When CsSmSiS4 (space group P2_12_12_1) (at 600 K) is calculated with r²SCAN+rVV10, the median free path (heat carriers) is 6.1 nm, the median speed (heat carriers) is 1.6 km/s and the median lifetime (heat carriers) is 4.0 ps.

When a dilute B-for-Ge substitution (BGe) in hexagonal Pd2Ge (space group P-62m) is calculated with r²SCAN, the heat of solution at saturation is 0.44 eV and the change of volume is -10.5 Å³ per solute atom.

We ran r²SCAN+rVV10 on (NO)(SO3Cl) (space group P2_1/c) and found that its energy above hull is 33 meV/atom, its cohesive energy is 3.67 eV/atom and its density is 2.28 g/cm³.

When the Ca-Pd-Au compound Ca3Pd7Au2 (space group R-3m) is calculated with r²SCAN, the colour CIELAB (L*) is 81, the colour CIELAB (a*) is 2, the colour CIELAB (b*) is 7 and the colour CIELAB (C*) is 7.

When a B-for-W substitution (BW) in 2H-tungsten diselenide is calculated with r²SCAN+rVV10 with HSE06 band edges (remark: further charges may be stable), the zero phonon line (electron capture at charge 0) is 0.89 eV, the relaxation energy (electron capture at charge 0) is 0.10 eV, the emission peak if radiative (electron capture at charge 0) is 0.80 eV and the emission width at 300 K (electron capture at charge 0) is 0.17 eV.

We ran HSE on the lead cadmium tin telluride Pb2CdSnTe4 (space group Cccm) (remark: doubtful: it includes the strain energy of another functional's geometry) and found that its formation energy is -0.4 eV per atom.

When the V-Co-Ga compound VCoGa (space group P6_3/mmc) is calculated with r²SCAN, the states at the Fermi level is 0.60 per eV per atom.

We ran r²SCAN+rVV10 on a (001)-oriented surface of Zr2Se3S3 (space group Pm) (remark: from the mean of two unlike faces) and found that its surface semilocal electron affinity is 4.68 eV and its surface semilocal ionisation energy is 5.57 eV.

We ran r²SCAN+rVV10 on Fr5NbO4F2 (space group Amm2) and found that its hole mass (along a) is 1.5 m_e, its hole mass (along b) is 32 m_e and its hole mass (along c) is 48 m_e.

When the Y-Ag-Pb compound YAg2Pb2 (space group I4/mmm) is calculated with PET-OMAD-S (machine-learned potential), the shear modulus (Hill average) is 9.64 GPa, the Young's modulus (Hill average) is 27.55 GPa, the elastic constant C11 is 69.27 GPa, the elastic constant C12 is 59.23 GPa, the elastic constant C13 is 58.38 GPa and the elastic constant C33 is 91.21 GPa.

When CsAcZnO3 (space group P21/m) is calculated with r²SCAN, the distance to the next valence band is 0.00 eV.

We ran a Pourbaix diagram (r²SCAN+U, with tabulated energies of ions and oxides) on the niobium vanadium oxide Nb2V4O9 (space group P-3c1) (pH: 7) and found that its driving force to decompose in water at pH 7 and 1.23 V is 0.90 eV per atom and its share of its atoms other than O and H that dissolve or leave as gas at pH 7 and 1.23 V is 67 %.